DFT results

Compound	Space group	Case	Functional	Volume [Å³/atom]	measured
orthorhombic Sc8GaAl2	Immm, no. 71	-	DFT (r2SCAN)	21.9	-
monoclinic C12H10Br2CdN4S2	C2/c, no. 15	-	r2SCAN+rVV10	12.2	-
Rb2CaMgAs2	P-4m2	-	rVV10	31.6	-
rhombohedral Cd4MgS4Se	R3m, no. 160	(11-20) plane strained biaxially by +1.6%	r2SCAN+D3(BJ)	25.5	-
orthorhombic MnCo3	Pmmn, no. 59	-	DFT (r2SCAN)	11.6	-
monoclinic Hf2SnO5	C2/c, no. 15	-	hybrid DFT (HSE06)	13.5	-
orthorhombic CoReS4	Cmmm, no. 65	-	DFT-LDA	16.0	-
orthorhombic In3AlSbP2As	Ima2, no. 46	(001) plane strained biaxially by -2%	hybrid DFT (HSE06)	26.5	-
orthorhombic Ce2CoRu	Pmmn, no. 59	-	DFT (r2SCAN)	20.9	-
orthorhombic VFe14Zn	Cmmm, no. 65	-	DFT (r2SCAN)	11.9	-
tetragonal Mg2AgGaTe4	I-42m, no. 121	+4.5% uniaxial strain parallel to [001]	AM05	32.5	-
monoclinic NiNTe	P21/c, no. 14	-	r2SCAN+rVV10	21.9	-
orthorhombic Ti4C2As	Cmcm, no. 63	-	DFT (r2SCAN)	12.8	-
Tl4Pm3HoS8	R-3m	-	r2SCAN+rVV10	26.8	-
GeN	Pnnm	-	DFT (r2SCAN)	14.7	-
monoclinic Cu2Au4Al3	C2/c, no. 15	-	DFT (r2SCAN)	15.6	-
tetragonal MoNi2Cu	P4/mmm, no. 123	-	PET-OMat-S (machine-learned potential)	12.2	-
tetragonal Ba4SiP	P4/mmm, no. 123	-	DFT-LDA	36.6	-
rhombohedral HgIn4Sb4Se	R3m, no. 160	-	PET-OMat-S (machine-learned potential)	35.6	-
CsRbCu2S2	P21/m	-	r2SCAN+rVV10	30.8	-
Pt8Cu3Ag5	R-3m	-	r2SCAN+rVV10	14.9	-
trigonal InAl4BP6	P3m1, no. 156	-	DFT (r2SCAN)	19.9	-
tetragonal Ni7Ge2Si	I4/mmm, no. 139	-	DFT (r2SCAN)	12.0	-
FeO	C2/c	-	r2SCAN+U	10.3	FeO (R-3m): volume 10.04 Å³/atom (12 K, diffraction)
rhombohedral GdI	R-3m, no. 166	-	r2SCAN+rVV10	36.0	-
triclinic VAsO5 (vanadyl arsenate)	P1, no. 1	-	DFT (r2SCAN)	17.6	VAsO5 (P21/c): volume 11.92 Å³/atom (298 K, diffraction)
monoclinic Li3LaBi2S6	C2/m, no. 12	-	DFT (r2SCAN)	22.2	-
θ-aluminum oxide	C2/m, no. 12	-	hybrid DFT (HSE06)	9.3	volume 9.37 Å³/atom (diffraction)
monoclinic KNb13O33	C2/m, no. 12	-	DFT (r2SCAN)	14.2	-
tetragonal TaPd5Au2	I4/mmm, no. 139	-	DFT (r2SCAN)	15.7	-
NiMoO3	R-3	+1% biaxial strain in the (0001) plane	DFT (PBEsol)	10.0	-
CsTl2NpCl6	P21/c	-	r2SCAN+U	36.0	-